Calculated properties

When KNa2SbI6 (R3, rhombohedral) is calculated with r²SCAN+rVV10, the K 3p orbital occupancy per atom is 6.0, the centroid of the occupied K 3p PDOS (E_VBM = 0) is -12.90 eV, the Sb 5s orbital occupancy per atom is 2.0, the centroid of the occupied Sb 5s PDOS (E_VBM = 0) is -7.85 eV, the Sb 5p orbital occupancy per atom is 2.4 and the I 5p orbital occupancy per atom is 5.5.
We ran r2SCAN on Ga4InAl2N7 (R3m) and found that its calculated E_g is 1.9 eV.
We ran r2SCAN on RhPtZnAl (P4mm, tetragonal) and found that its average volume of rhodium atoms by Bader partitioning is 18.8 Å³, its average volume of platinum atoms by Bader partitioning is 20.8 Å³, its average volume of zinc atoms by Bader partitioning is 10.3 Å³ and its average volume of aluminum atoms by Bader partitioning is 4.8 Å³.
We ran r²SCAN+rVV10 with HSE06 band edges on Ti on V's site in alpha-V2O5 (Pmmn) and found that its zero-phonon energy for electron capture at a centre of charge 0 is 1.94 eV, its reorganisation energy λ for electron capture by a centre of charge 0 is 1.18 eV, its avg. phonon energy (e⁻ capture at q = 0) is 72 meV, its HR factor S, lower limit (e⁻ capture, charge state 0) is 16.3 and its luminescence peak if a centre of charge 0 captures an electron radiatively is 0.77 eV.
When holes in Mg3ZnO4 (Cm) is calculated with HSE06 + spin-orbit coupling, the 900 K Seebeck coefficient when doped to 1e+18 carriers per cubic centimeter is 842 μV K⁻¹, the 900 K Seebeck coefficient when doped to 1e+19 carriers per cubic centimeter is 644 μV K⁻¹, the 900 K Seebeck coefficient when doped to 1e+20 carriers per cubic centimeter is 446 μV K⁻¹ and the 900 K Seebeck coefficient when doped to 1e+21 carriers per cubic centimeter is 253 μV K⁻¹.
When KMgCrBr6 (P-31c, trigonal) is calculated with HSE06, the calculated E_g is 3.3 eV.
When Ti2WFe5B2 (P4/mbm, tetragonal) is calculated with r2SCAN, the Fe–B nearest-neighbor distance is 2.05 Å, the W–Fe nearest-neighbor distance is 2.45 Å and the Ti–B nearest-neighbor distance is 2.52 Å.
We ran Meep, on r²SCAN on Ti2CO (I41/amd) and found that its 365 nm extinction ratio as a wire-grid polarizer is 13.5 dB and its TM transmittance of the wire-grid polarizer at 365 nm is 72 %.
When Cs2SrInSb2 (Ibam) is calculated with r²SCAN+rVV10, the EFG V_zz (Cs) is -4.26 ×10²¹ V/m², the η of the EFG at Cs is 0.93, the Cs quadrupolar coupling magnitude is 0.354 MHz, the highest zero-field quadrupole resonance frequency of the Cs nuclei is 0.069 MHz, the EFG V_zz (Sr) is 3.65 ×10²¹ V/m² and the η of the EFG at Sr is 0.20.
We ran r2SCAN on In5Al (I4/mcm, tetragonal) and found that its plasma energy ħω_p is 7.11 eV, its Fermi velocity v_F (rms) is 10.6 ×10⁵ m/s, its figure of merit ρ_0λ is 10.9 ×10⁻¹⁶ Ω m², its min. plasma freq. is 6.61 eV, its plasma frequency along the direction where it is highest is 8.01 eV and its best-axis ρλ is 9.18 ×10⁻¹⁶ Ω m².
When spinel zinc aluminum sulfide is calculated with evGW0 from r²SCAN, the minimum vertical QP gap in eigenvalue-only self-consistent GW with fixed W (evGW0) is 4.19 eV.
We ran r²SCAN+rVV10 on C14H14Mn2NO8P (P-1, triclinic) and found that its formation energy per atom is -0.4 eV per atom.
When MgIn2VO6 (P1) is calculated with r²SCAN+U, the net magnetization is 0.1 μ_B/atom.
We ran PBEsol on AgCuZn2 (I4/mmm) and found that its density of states within about 0.2 eV of the Fermi energy is 0.252 states/eV per atom, its Fermi-surface average of v_F is 13.44 10⁵ m/s, its Voigt–Reuss–Hill shear modulus is 30.75 GPa, its Young's modulus (Voigt–Reuss–Hill average) is 85.20 GPa, its C11 is 146.2 GPa and its C12 is 104.0 GPa.
When KLaP2Se6 (P21/c, monoclinic) is calculated with r²SCAN+rVV10, the valence-band hole effective mass at an angle of 5° to c is 1.6 mₑ, the hole effective mass along the b axis is 3.3 mₑ and the hole eff. mass (5° from bc-plane normal) is 4.6 mₑ.
When Y3AlTe6 (Cmc21, orthorhombic) is calculated with r²SCAN+rVV10, the shear modulus μ is 22.2 GPa, the modulus of elasticity in tension is 57.2 GPa, the Poisson coefficient is 0.29, the ρ is 5.46 g/cm3, the bulk modulus B is 45.5 GPa and the universal elastic anisotropy (A_U) is 0.43.
When CrFe2Ir3 (Cmmm, orthorhombic) is calculated with r2SCAN, the D(E_F) is 0.56 per eV per atom.
When SnTeSe4 (C2/m, monoclinic) (at 600 K) is calculated with r²SCAN+rVV10, the κ-weighted median phonon group velocity for transport along the least conductive direction is 1.1 km s⁻¹ and the median lifetime of heat-carrying phonons along the direction of lowest thermal conductivity is 25 ps.
We ran r2SCAN on SrMgC2O6 (R-3) (-1% biaxial strain in the (0001) plane) and found that its calculated minimum direct band gap is 5.965 eV.
We ran r2SCAN on cubic chromium(III) nitride and found that its polycrystalline shear modulus G is 194 GPa, its polycrystalline elastic modulus E is 468 GPa, its effective isotropic Poisson ratio is 0.209, its C11 is 608 GPa, its C12 is 97.7 GPa and its C13 is 97.7 GPa. Experimentally, CrN (Fm-3m) has a Young's modulus of 400 GPa (B1-NaCl). Experimentally, CrN (Fm-3m) has a Poisson's ratio of 0.22 (film) and a C11 of 540 GPa (film, X-ray diffraction strain analysis of a polycrystalline coating).
When the (100) surface of orthorhombic ZnSiN2 (Pna21) (ending in N over ZnSi, N and N) is calculated with r2SCAN, the calculated surface bandgap E_g is 2.50 eV.
We ran r2SCAN on a dilute Ge solute in W5Si3 (I4/mcm) (remark: it replaces Si) and found that its ΔH_soln (at solute saturation) is 0.52 eV and its volume change ΔV is 2.0 Å³ per solute atom.
We ran r2SCAN on Nb5ZnB2 (I4/mcm, tetragonal) and found that its ρλ product along the least favorable axis is 17.8 ×10⁻¹⁶ Ω m².
We ran the study of a defect (r²SCAN+rVV10, along one configuration coordinate) on nitrogen on the oxygen site in carbon dioxide (CO2) (Cmce, orthorhombic) and found that its Huang-Rhys factor of the defect is 4.4 and its width of the acceptor-related luminescence band at room temperature is 0.62 eV.